Computed values

r²SCAN+rVV10 run on Fr₃Sb (Fm-3m, cubic) finished: E_f = -0.49 eV atom⁻¹
DFT-PBEsol run on PtGaGe (F-43m, cubic) (remark: doubtful: two programs disagree under PBEsol) finished: total EPC strength λ = 0.569
DFT (r2SCAN) run on YCu₂Al (R-3m, rhombohedral) finished: 4d-projected local density of states at the Fermi level per eV per yttrium atom = 0.63, 3d-projected local density of states at the Fermi level per eV per copper atom = 0.072, 3p-projected local density of states at the Fermi level per eV per aluminum atom = 0.37
DFT-PBEsol run on molybdenum hemicarbide (Mo₂C) (Pnnm, orthorhombic), (010) surface, film 10.4 angstroms in thickness finished: electronic DOS in a window of about ±0.2 eV centered on the Fermi energy = 0.636 states/eV per atom
DFT (r2SCAN) run on RbGaPH (P3m1, trigonal), calculated at 300 K finished: 50% quantile of the κL-weighted phonon frequency distribution = 50 cm⁻¹, 90% quantile of the κL-weighted phonon frequency distribution = 136 cm⁻¹
DFT (r2SCAN) run on ScCo₂CP(112) surface (Cmcm, orthorhombic), Co-terminated, with P beneath finished: tensile surface stress τ averaged over in-plane directions = 2.1 N/m
r²SCAN+rVV10 run on Tl₃Se₂S (Immm, orthorhombic) finished: zz component of the Se electric-field-gradient tensor in its principal axis system = -12.8 ×10²¹ V/m², EFG asymmetry (Se) = 0.03, zz component of the S electric-field-gradient tensor in its principal axis system = -6.35 ×10²¹ V/m², EFG asymmetry (S) = 0.08, unsigned quadrupole coupling constant (QCC) of S = 10.7 MHz, position of the highest-frequency peak in the sulfur NQR spectrum = 5.34 MHz
r²SCAN+rVV10 with HSE06 band edges run on ZrO₂(001) (tetragonal zirconia type)/AgMg(110) interface finished: Schottky barrier Φn = 0.707 eV
DFT (r2SCAN) run on TiTa₄W₅ (P4/mmm, tetragonal) finished: maximum ρλ over the transport axes = 9.15 ×10⁻¹⁶ Ω m²
an optimally tuned hybrid with spin-orbit coupling run on RbCuZrSe₃ (Cmcm, orthorhombic), structure relaxed with r2SCAN+rVV10 finished: theoretical smallest direct band-gap energy Eg,dir = 1.24 eV; vs experiment: band gap = 0.95 eV (diffuse reflectance)
r²SCAN with HSE06 band edges run on yttrium orthoscandate (YScO₃) (P6₃cm, hexagonal), Cl_O defect, growth environment most conducive to this defect, lattice site 6c (0.36, 0, 0.44) (remark: further charges may be stable) finished: energy of formation for net charge +1 with the electron chemical potential at the VBM = -2.60 eV
r²SCAN+rVV10 run on non-crystalline Si-H (24 at.% H, balance Si, mass density 2.041 g cm⁻³) (remark: a learned potential made the glass) finished: ε∞ = 11.6, relative permittivity εr (static) = 12.5
DFT (r2SCAN) run on Sr₇H₁₂Br₂ (P-6, hexagonal) finished: dimensionless Fröhlich coupling strength for electrons = 3.78, binding energy of the electron polaron = 335 meV, hole Fröhlich parameter αh = 4.28, hole polaron binding energy = 380 meV, average energy of the polar longitudinal-optic modes = 84 meV
r²SCAN+rVV10 run on CsSn₂Br₅ (I4/mcm, tetragonal) finished: E_hull = 0.0 meV atom⁻¹, cohesion energy = 3.07 eV atom⁻¹, crystallographic density Dx = 4.73 g/cm³, ΔHf (incl. SOC) = -1.171 eV atom⁻¹
DFT (r2SCAN) run on ScZrAg₆ (C2/m, monoclinic) finished: ε2^inter(3 eV) = 9.4, ε2^inter(5 eV) = 7.5
hybrid DFT (HSE06) run on CaPtSi (P4/nmm, tetragonal) finished: B0 = 69 GPa
DFT (r2SCAN) run on Pt₅SiSb (P4/mmm, tetragonal) finished: ε2^inter(3 eV) = 18, ε2^inter(5 eV) = 8.1
DFT (r2SCAN) run on chromium(III) nitride (CrN) (I4/mmm, tetragonal), ε_biax = -1% in the (110) plane finished: out-of-plane strain normal to (110) = 0.291 %
PET-OMAD-S (machine-learned potential) run on Ca₃Au₂AgTl₃ (P-62m, hexagonal) finished: E_f = -0.51 eV atom⁻¹
hybrid DFT (HSE06) run on Li₃CuO₃ (P4₂/mnm, tetragonal) finished: theoretical smallest direct band-gap energy Eg,dir = 3.09 eV
the study of a defect in DD-RSH-CAM (with r²SCAN+rVV10's lattice and size correction) run on MgAl2Se2S2 (R-3m), S vacancy finished: deepest defect level from the nearest band edge (DD-RSH-CAM) = 1.86 eV, anion vacancy donor level below the conduction band minimum (DD-RSH-CAM) = 2.14 eV
DFT (r2SCAN) run on NaNbS₆ (Cc, monoclinic) finished: hydrostatic pressure coefficient of the energy gap = -17.0 meV/GPa, theoretical change in band gap per unit volumetric strain = 0.38 eV, theoretical aV (lowest direct gap) = -0.04 eV, modulus of hydrostatic compression = 22.2 GPa
r²SCAN+U run on LiCeO2 (P21/c) finished: E_hull = 12 meV atom⁻¹, crystallographic density Dx = 5.85 g/cm³
r²SCAN+rVV10 run on MnCrS4 (C2/m) finished: m(Mn) = 3.04 Bohr magnetons, m(Cr) = 2.52 Bohr magnetons